Calculated properties

| compound | symmetry | system | theory | remark | result | measured |
|---|---|---|---|---|---|---|
| Ge-Se-Si glass (39 at.% Se and 11 at.% Si, balance Ge) | - | - | r2SCAN+rVV10 | a learned potential made the glass | S$_{vib}$(300 K) 4.37 k_B per atom; zero-point energy per atom 32.0 meV/atom | - |
| V$_2$Sn$_3$S$_2$Se$_8$ | P3m1 | using the Ta$_2$Sn$_3$S$_2$Se$_8$ cell parameters | PBEsol+DMFT | - | electronic specific-heat coefficient γ 110.53 mJ/(mol K²) | - |
| K$_3$ScSi$_2$O$_7$ | P6$_3$/mmc | - | r2SCAN | - | constant-volume heat capacity at 50 K 43 J/(mol K); constant-volume heat capacity at 100 K 114 J/(mol K); constant-volume heat capacity at 200 K 196 J/(mol K); constant-volume heat capacity at 298 K 239 J/(mol K); constant-volume heat capacity at 600 K 292 J/(mol K); constant-volume heat capacity at 1000 K 312 J/(mol K) | - |
| NiCu$_2$ | Cmcm | - | PBEsol+DMFT | - | electronic specific-heat coefficient γ 4.716 mJ/(mol K²) | - |
| Pt$_5$Pd$_2$Zn | I4/mmm | - | PBEsol+DMFT | - | electronic specific-heat coefficient γ 16.648 mJ/(mol K²) | - |
| Pd$_4$Au$_4$In | I4/mmm | - | r2SCAN | - | formation energy relative to the convex hull 19 meV/atom; atomisation energy per atom 3.87 eV per atom; DOS at E$_F$ 0.36 per eV per atom; γ$_{band}$ 7.65 mJ/(mol K²); crystallographic density D$_x$ 14.84 g/cm³; DFT+SOC formation energy -0.267 eV per atom | - |
| MoRuB | Pnma | - | r2SCAN | - | formation energy relative to the convex hull 69 meV/atom; atomisation energy per atom 6.32 eV per atom; DOS at E$_F$ 0.42 per eV per atom; γ$_{band}$ 2.97 mJ/(mol K²); crystallographic density D$_x$ 9.88 g/cm³ | - |
| Cu$_8$Ge$_3$ | P2$_1$/m | - | r2SCAN+rVV10, harmonic, at constant volume | - | harmonic heat capacity C$_V$ at 298 K (r2SCAN) 262 J/(mol K) | - |
| amorphous Fe70B25Ni5 | - | - | r2SCAN | a learned potential made the glass | S$_{vib}$(300 K) 2.87 k_B per atom; zero-point energy per atom 51.6 meV/atom | - |
| Sr$_5$LaSe$_6$ | C2/m | - | r2SCAN+rVV10 | - | formation energy relative to the convex hull 30 meV/atom; atomisation energy per atom 4.85 eV per atom; DOS at E$_F$ 0.23 per eV per atom; γ$_{band}$ 6.5 mJ/(mol K²); crystallographic density D$_x$ 4.88 g/cm³ | - |
| SnPO$_3$F | P2$_1$/c | - | r2SCAN+rVV10 | - | constant-volume heat capacity at 50 K 27.0 J/(mol K); constant-volume heat capacity at 100 K 53.4 J/(mol K); constant-volume heat capacity at 200 K 85.2 J/(mol K); constant-volume heat capacity at 298 K 104.4 J/(mol K); constant-volume heat capacity at 600 K 131.4 J/(mol K); constant-volume heat capacity at 1000 K 142.2 J/(mol K) | - |
| MnP$_2$ | Pnnm | - | r2SCAN | - | formation energy relative to the convex hull 46 meV/atom; atomisation energy per atom 3.73 eV per atom; DOS at E$_F$ 0.31 per eV per atom; γ$_{band}$ 2.22 mJ/(mol K²); crystallographic density D$_x$ 4.77 g/cm³ | - |
| ScRhCoGe | F$\bar{4}$3m | at a pressure of 15 GPa | PBEsol+DMFT | - | electronic specific-heat coefficient γ 25.404 mJ/(mol K²) | - |
| YIn$_2$AlN$_4$ | I$\bar{4}$ | - | PET-OMAD-S (machine-learned potential) | - | lowest zone-centre optic mode frequency (negative when imaginary) 122.9 cm-1; mean linear thermal expansivity at 300 K 3.497 ppm/°C; Grüneisen parameter at 300 K 0.679; C$_p$ at 300 K 151.68 J/(mol K); S_298.15 160.40 J/(mol K) | - |
| ordered FeSb$_{1.5}$As$_{0.5}$ | Pm | - | r2SCAN | - | formation energy relative to the convex hull 90 meV/atom; atomisation energy per atom 3.25 eV per atom; DOS at E$_F$ 0.29 per eV per atom; γ$_{band}$ 2.01 mJ/(mol K²); crystallographic density D$_x$ 7.69 g/cm³; DFT+SOC formation energy 0.053 eV per atom | - |
| Ti6SnBi | Pm-3 | - | r2SCAN | - | formation energy relative to the convex hull 3 meV/atom; atomisation energy per atom 4.47 eV per atom; DOS at E$_F$ 0.97 per eV per atom; γ$_{band}$ 18.24 mJ/(mol K²); crystallographic density D$_x$ 6.89 g/cm³; DFT+SOC formation energy -0.246 eV per atom | - |
| W$_5$Mn | Cmmm | - | r2SCAN | - | formation energy relative to the convex hull 106 meV/atom; atomisation energy per atom 7.07 eV per atom; DOS at E$_F$ 0.55 per eV per atom; γ$_{band}$ 7.74 mJ/(mol K²); crystallographic density D$_x$ 17.5 g/cm³; DFT+SOC formation energy 0.114 eV per atom | - |
| ZnCoPdO$_4$ | Imma | - | r2SCAN+U | - | constant-volume heat capacity at 50 K 16.1 J/(mol K); constant-volume heat capacity at 100 K 50.4 J/(mol K); constant-volume heat capacity at 200 K 104.3 J/(mol K); constant-volume heat capacity at 298 K 133.7 J/(mol K); constant-volume heat capacity at 600 K 162.4 J/(mol K); constant-volume heat capacity at 1000 K 170.1 J/(mol K) | - |
| Pt$_2$ZnIn | P4/mmm | - | r2SCAN | - | formation energy relative to the convex hull 107 meV/atom; atomisation energy per atom 4.33 eV per atom; DOS at E$_F$ 0.33 per eV per atom; γ$_{band}$ 3.12 mJ/(mol K²); crystallographic density D$_x$ 14.97 g/cm³; DFT+SOC formation energy -0.486 eV per atom | - |
| Sc$_3$Pd$_2$Si$_4$ | C2/m | - | r2SCAN | - | formation energy relative to the convex hull 45 meV/atom; atomisation energy per atom 5.21 eV per atom; DOS at E$_F$ 0.34 per eV per atom; γ$_{band}$ 7.20 mJ/(mol K²); crystallographic density D$_x$ 5.05 g/cm³ | - |
| Cs$_3$Ho$_2$Br$_9$ | R$\bar{3}$c | - | r2SCAN+rVV10 | - | constant-volume heat capacity at 50 K 221 J/(mol K); constant-volume heat capacity at 100 K 298 J/(mol K); constant-volume heat capacity at 200 K 335 J/(mol K); constant-volume heat capacity at 298 K 343 J/(mol K); constant-volume heat capacity at 600 K 347 J/(mol K); constant-volume heat capacity at 1000 K 349 J/(mol K) | - |
| Zr$_3$Ir$_2$In$_3$ | P$\bar{6}$2m | - | r2SCAN | - | formation energy relative to the convex hull 0.0 meV/atom; atomisation energy per atom 5.55 eV per atom; DOS at E$_F$ 0.31 per eV per atom; γ$_{band}$ 5.84 mJ/(mol K²); crystallographic density D$_x$ 10.32 g/cm³; DFT+SOC formation energy -0.730 eV per atom | - |
| CaPtSi3 | I4mm | - | r2SCAN | - | vibrational entropy S$_{vib}$ at T = 50 K 11.0 J/(mol K); vibrational entropy S$_{vib}$ at T = 100 K 40.5 J/(mol K); vibrational entropy S$_{vib}$ at T = 200 K 98.0 J/(mol K); vibrational entropy S$_{vib}$ at T = 298 K 140.5 J/(mol K); vibrational entropy S$_{vib}$ at T = 600 K 222.5 J/(mol K); vibrational entropy S$_{vib}$ at T = 1000 K 285.5 J/(mol K) | - |
| NbCuAl | Amm2 | - | r2SCAN | - | formation energy relative to the convex hull 35 meV/atom; atomisation energy per atom 4.97 eV per atom; DOS at E$_F$ 0.46 per eV per atom; γ$_{band}$ 3.27 mJ/(mol K²); crystallographic density D$_x$ 6.98 g/cm³ | - |
| LiCoAs | P4/nmm | - | r2SCAN | - | formation energy relative to the convex hull 0.0 meV/atom; DOS at E$_F$ 0.54 per eV per atom; γ$_{band}$ 3.78 mJ/(mol K²); crystallographic density D$_x$ 5.43 g/cm³ | - |
| UPtAl | P-62m | - | r2SCAN | - | formation energy relative to the convex hull 0.0 meV/atom; atomisation energy per atom 5.79 eV per atom; DOS at E$_F$ 0.57 per eV per atom; γ$_{band}$ 4.05 mJ/(mol K²); crystallographic density D$_x$ 12.8 g/cm³; DFT+SOC formation energy -0.901 eV per atom | Sommerfeld coefficient = 69 mJ/(mol K²) (from the heat capacity, on a single crystal) |
| NaCa$_4$AgSn$_2$ | R$\bar{3}$m | - | r2SCAN | - | formation energy relative to the convex hull 4 meV/atom; atomisation energy per atom 2.94 eV per atom; DOS at E$_F$ 0.13 per eV per atom; γ$_{band}$ 2.48 mJ/(mol K²); crystallographic density D$_x$ 3.91 g/cm³; DFT+SOC formation energy -0.587 eV per atom | - |
| CaMnCoP$_2$ | I$\bar{4}$m2 | - | PBEsol+DMFT | - | electronic specific-heat coefficient γ 6.275 mJ/(mol K²) | - |
| A-site-ordered perovskite YCu$_3$Mn$_4$O$_{12}$ | Im$\bar{3}$ | - | r2SCAN+U | - | formation energy relative to the convex hull 11 meV/atom; DOS at E$_F$ 0.17 per eV per atom; γ$_{band}$ 8.0 mJ/(mol K²); crystallographic density D$_x$ 6.01 g/cm³ | - |
| SrMnGa$_2$O$_6$ | C2/c | - | PET-OMat, harmonic, on a structure that the potential relaxed and DFT didn't | - | edge ratio ν$_{high}$/ν$_{low}$ of the lowest-lying vibrational band gap predicted by an ML potential (1 for a gapless spectrum) 1.04; ZPE (MLIP) 65.0 meV/atom; harmonic lattice entropy at 298 K from ML force field phonons 200 J/(mol K) | - |
| VNi$_6$Pd | P4/mmm | - | r2SCAN | - | formation energy relative to the convex hull 60 meV/atom; atomisation energy per atom 4.65 eV per atom; DOS at E$_F$ 1.17 per eV per atom; γ$_{band}$ 22.00 mJ/(mol K²); crystallographic density D$_x$ 9.39 g/cm³ | - |
| ScCoRuAl | F-43m | - | r2SCAN | - | formation energy relative to the convex hull 54 meV/atom; atomisation energy per atom 5.16 eV per atom; DOS at E$_F$ 0.92 per eV per atom; γ$_{band}$ 8.72 mJ/(mol K²); crystallographic density D$_x$ 6.80 g/cm³ | - |